The element cesium (Cs) has an ionization energy of 376 kJ/mol. The ionization energy of barium (Ba) is 503 kJ/mol. The ionization energy of lanthanum (La) is 538 kJ/mol. The ionization energy of the cerium (Ce) atom is 534 kJ/mol. Praseodymium (Pr)'s ionization energy is 528 kJ/mol. For neodymium (Nd), the ionization energy is 533 kJ/mol. The ionization energy of promethium (Pm) is 539 kJ/mol. The ionization energy of samarium (Sm) is 545 kJ/mol. The element europium (Eu) has an ionization energy of 547 kJ/mol. The ionization energy of the gadolinium (Gd) atom is 593 kJ/mol.